First-principles data

r2SCAN meta-GGA predicts that Ca2SnO4 [Pbam] (T/K = 300) has a phonon frequency below which 50% of the heat is carried of 84 1/cm and a phonon frequency below which 90% of the heat is carried of 245 1/cm.
r2SCAN meta-GGA predicts that BaPd4In4 [I4/m] has a per-atom electron population of the occupied In(5p) states of 2.1 and an E_F-referenced center of mass of the occupied In 5p partial DOS of -2.93 eV.
RPBE gives magnetoplumbite-type SrFe12O19 a volume of 11.2 Å3/atom. Measurements on SrFe12O19 (P63/mmc) find a volume of 10.39 Å³/atom (diffraction).
r2SCAN+rVV10 shifted to the HSE06 gap gives C18H9N5 [P-1] a static refractive index n(0) of 2.12, a high-frequency dielectric constant ε_∞ of 4.48, a real part of the complex refractive index at 589 nm of 2.78, a static electronic birefringence of 0.949, a 589 nm birefringence of 2.249 and a threshold energy for direct absorption of 1 per micrometer of 2.30 eV.
AM05 gives La2CrAlO6 [P4/mmm] (remark: not the ground state) an electron band mass of 0.64 m₀.
DFT-LDA gives InZnI3 [C2/m] a strong-absorption onset (α = 10 μm⁻¹) of 2.726 eV, a R at 589 nm of 25.21 %, a real part of the complex refractive index at 589 nm of 3.017, an optical constant k at λ = 589 nm of 0.000, a real part of the complex refractive index at 193 nm of 1.611 and an optical constant k at λ = 193 nm of 1.607.
r2SCAN meta-GGA predicts that TmNpO4 [R-3m] (remark: 4f levels left out) has a calculated bandgap energy of 0.60 eV.
r2SCAN meta-GGA predicts that PtS [P42/m] has a volume of 17.2 Å3/atom. When PtS (P42/mmc) is measured, the volume is 18.36 Å³/atom (diffraction).
r2SCAN+U predicts that NiCr3(OH)6Cl2 [R-3m] has an electron band mass of 6.30 m₀.
r2SCAN with HSE06 band edges gives a vanadium-site vacancy (v_V) in Ag2VO2(AsO4) [P-1] an ε(4-/5-) − E_v of 2.33 eV and an E_c − ε(4-/5-) of 0.57 eV.
r2SCAN meta-GGA gives SrCu2(BO3)2 [I-42m] an electron band mass of 3.60 m₀.
r2SCAN+rVV10 gives BaMg2As2 [Fddd] a distance to the convex hull of 68 meV per atom, a cohesive energy of the solid of 3.48 eV per atom and a theoretical density of 4.11 g/cm3.